DFT results

1. Ag2InNiF8 (silver indium nickel fluoride) (P2/m): rev-vdW-DF2 volume per atom 14.5 Å^3/atom
2. SnI2 (C2/m): r2SCAN+rVV10 volume per atom 38.4 Å^3/atom
3. ordered Al2.5Ga0.5P0.5Sb1.5Bi (Cm): r²SCAN volume per atom 28.6 Å^3/atom
4. La3Co4Ge4 (lanthanum cobalt germanide) (I-43m): r²SCAN volume per atom 18.7 Å^3/atom
5. ordered TiFeCoIn0.5Al0.5 (P-4m2): r²SCAN volume per atom 13.4 Å^3/atom
6. Al2Ca2S2Se3 (P-3m1): rVV10 volume per atom 25.3 Å^3/atom
7. B4NP2Sb (P3m1): HSE06 volume per atom 11.7 Å^3/atom
8. NiF2 (nickelous fluoride) (Pbcn): r2SCAN+U volume per atom 10.9 Å^3/atom; vs measured: NiF2 (P42/mnm): volume = 11.12 Å³/atom (diffraction)
9. RbK3O5N2 (Immm): r²SCAN volume per atom 20.0 Å^3/atom
10. Na3MnCr3S8 (sodium manganese chromium sulfide) (R-3m): r²SCAN volume per atom 18.8 Å^3/atom
11. Na2CdHfO4 (sodium cadmium hafnium oxide) (P2/m): r²SCAN volume per atom 12.6 Å^3/atom
12. Cu2PrLaO2S2 (P4mm): r²SCAN volume per atom 16.8 Å^3/atom
13. intermetallic Th3Pt5 (P-62m): r²SCAN volume per atom 22.0 Å^3/atom
14. Y2Te5O13 (P-1): r²SCAN volume per atom 15.6 Å^3/atom
15. BaCuFeO3 (P2/c): r2SCAN+U volume per atom 15.1 Å^3/atom
16. SrRhPdSb2 (P4/nmm): r²SCAN volume per atom 22.8 Å^3/atom
17. Tl2SrO4 (thallium strontium oxide) (Pnma): r²SCAN volume per atom 14.5 Å^3/atom; vs measured: volume = 14.30 Å³/atom (diffraction)
18. Ba3MgO4 (barium magnesium oxide) (Cmmm): r2SCAN+D3(BJ) volume per atom 18.5 Å^3/atom
19. BaAl2Si2O8 (barium aluminum silicate) (P-3): PBEsol volume per atom 14.6 Å^3/atom; vs measured: BaAl2Si2O8 (P21/c): volume = 14.31 Å³/atom (diffraction)
20. Na2NiF5 (sodium nickel fluoride) (C2/c): r2SCAN+U volume per atom 12.6 Å^3/atom
21. LuLaCdSiO6 (R3): PBEsol volume per atom 11.8 Å^3/atom
22. SnHSe2 (Pm): r2SCAN+rVV10 volume per atom 24.9 Å^3/atom
23. GaZnPO (Pca2_1): PBEsol volume per atom 15.5 Å^3/atom
24. ordered Ga0.5Al0.5Te (P2_1): r2SCANh volume per atom 32.7 Å^3/atom
25. Sb (Pmma): r2SCAN+rVV10 volume per atom 29.8 Å^3/atom; vs measured: Sb (R-3m): volume = 29.99 Å³/atom (78 K, diffraction)
26. Ba2Rh2Si3Ge3 (C2), -1.5% uniaxial strain along [001]: r²SCAN volume per atom 20.2 Å^3/atom
27. Rb2K2CdBi2 (R-3m), +1% biaxial strain in the (10-10) plane: PBEsol volume per atom 48.5 Å^3/atom
28. Rh3IrPt2 (P4/mmm): r²SCAN volume per atom 14.3 Å^3/atom
29. intermetallic Rh13Pt3 (Amm2): r²SCAN volume per atom 14.0 Å^3/atom
30. intermetallic Hf4Ni3Cu (Pmm2): r²SCAN volume per atom 16.2 Å^3/atom
31. MgNi3B2 (magnesium nickel boride) (P6_422): r²SCAN volume per atom 9.8 Å^3/atom
32. ilmenite-type zinc tin trioxide (R-3): HSE06 volume per atom 11.5 Å^3/atom